Calculated properties

Within r²SCAN, ScRh2Ge2 [I4/mmm] is found to have a volume of 16.6 Å³/atom.
orthorhombic Sr2Au2Zn [Immm] was studied in r²SCAN, where its nearest neighbours (Au–Zn) equals 2.70 Å and its nearest neighbours (Sr–Au) equals 3.25 Å.
Within r2SCAN+rVV10 with HSE06 band edges, Amm2 BaTiO3(010) on Fm-3m PbF2(110) is found to have a valence offset (film less substrate) of 1.42 eV.
tetragonal ZnGa2Se4 [P-42m] (at 600 K) was studied in r²SCAN, where its frequency below which heat is carried in 100 nm grains (50%) equals 54 cm-1 and its frequency below which heat is carried in 100 nm grains (90%) equals 106 cm-1.
orthorhombic Zr2Al3 [Fdd2] was studied in r²SCAN, where its unscreened plasma energy of free electrons equals 3.17 eV, its least unscreened plasma energy over polarisations equals 2.50 eV, its lowest plasmon equals 16.34 eV, its sunlight absorbed by an opaque piece equals 47 %, its daylight through a 10 nm film equals 24 % and its width of hyperbolic range equals 0.00 eV.
Within r²SCAN, orthorhombic TiP2S6 [Fdd2] is found to have an elastic constant (C11) of 12.5 GPa, an elastic constant (C12) of 8.8 GPa, an elastic constant (C13) of 3.7 GPa, an elastic constant (C22) of 22.0 GPa, an elastic constant (C23) of 15.7 GPa and an elastic constant (C33) of 55.0 GPa.
a (0001)-oriented rhombohedral DyZnPO surface [R-3m] (Zn-terminated, with P beneath) was studied in r²SCAN, where its surface energy equals 0.54 J/m2.
Within r²SCAN, rock-salt PbTe [Fm-3m] (+3.6% uniaxial strain along [111]) is found to have a volume of 35.3 Å³/atom. Measurements on unstrained PbTe (Fm-3m) find a volume of 33.61 Å³/atom (298 K, diffraction).
Within r²SCAN, Fe14NiRh [Cmmm] is found to have a magnetisation of 2.44 T and a spin polarisation at Fermi level of -49 %.
trigonal Ca7MgV4O12 [P3m1] was studied in HSE, where its formation energy equals -2.77 eV/atom.
a (20-1)-oriented monoclinic Be2Sn2As3P surface [C2] was studied in r2SCAN+rVV10, where its surface energy equals 0.99 J/m2.
Within r²SCAN, tetragonal Rh2Ir3 [I4/mmm] is found to have a states at the Fermi level per eV per atom of its element (Rh 4d) of 1.05 and a states at the Fermi level per eV per atom of its element (Ir 5d) of 1.04.
RbTl3U2S6 [C2/m] was studied in r2SCAN+rVV10 shifted to the HSE06 gap, where its computed onset above band gap equals 0.38 eV, its onset of direct absorption at 10 per μm equals 2.45 eV, its direct absorption at 589 nm equals 0.096 per μm and its efficiency of an ideal solar cell 0.5 μm thick by direct absorption equals 15.4 %.
Within HSE, tetragonal Fr2CuF6 [I4/mmm] is found to have a computed least direct gap of 2.03 eV and a computed band gap with spin-orbit coupling of 2.04 eV.
Within r²SCAN, cubic Hf2CoCu [Fm-3m] (remark: without LO-TO splitting) is found to have a highest zone-center phonon frequency of 163 cm-1.
A vanadium dopant on a Si site complexed with a Ga dopant on a Si site in 4H-SiC [P6_3mc] was studied in r²SCAN, where its binding energy (positive if they attract) (Ga_Si(-1) + V_Si(+1) → Ga_Si–V_Si(0)) equals 0.62 eV, its binding energy (positive if they attract) (Ga_Si(-1) + V_Si(0) → Ga_Si–V_Si(-1)) equals 0.14 eV and its binding energy (positive if they attract) (Ga_Si(-1) + V_Si(-1) → Ga_Si–V_Si(-2)) equals -0.47 eV.
monoclinic Sr2RhAg [P2_1/m] was studied in r²SCAN, where its formation energy equals -0.24 eV/atom.
Within HSE, orthorhombic Cu2CdSnS4 [Pmn2_1] is found to have a computed least direct gap of 1.14 eV, a computed band gap with spin-orbit coupling of 1.13 eV and a computed least direct gap with spin-orbit coupling of 1.13 eV. In the lab, Cu2CdSnS4 (I-42m) shows a band gap of 1.38 eV. In the lab, Cu2CdSnS4 (tetragonal, I-42m) shows a band gap of 1.38 eV.
a (001)-oriented orthorhombic Ca3Ag4Ge4 surface [Immm] (Ca-terminated, with 2 Ag beneath) was studied in r²SCAN, where its work function equals 2.72 eV.
Within an independent-particle absorption spectrum (r2SCAN, shifted to G0W0's gap), tetragonal Si2BP [I-42d] is found to have a computed height of the onset of absorption above the band gap of 2.06 eV, a birefringence at 589 nm of 0.091 and a refractive index at 589 nm of 3.33.
Within r²SCAN, LaRuGe [P4/nmm] is found to have a volume of 22.2 Å³/atom.
tetragonal SrRhPtGe2 [P4/nmm] was studied in r²SCAN, where its field gradient Vzz (Sr) equals 1.17 ×10²¹ V/m², its field gradient's asymmetry (Sr) equals 0.00, its quadrupole coupling size (Sr) equals 8.63 MHz, its highest NQR line (Sr) equals 1.44 MHz and its field gradient's asymmetry (Rh) equals 0.00.
triclinic NpSe4Br6 [P-1] was studied in r2SCAN+rVV10, where its magnetisation equals 0.099 T.
Within GGA-PBEsol, tetragonal Pb2TiNbO6 [P4/mmm] (+2% biaxial strain in the (001) plane, other dimensions held) is found to have a lowest optical phonon at the zone centre (negative if imaginary) of -56.81 cm⁻¹.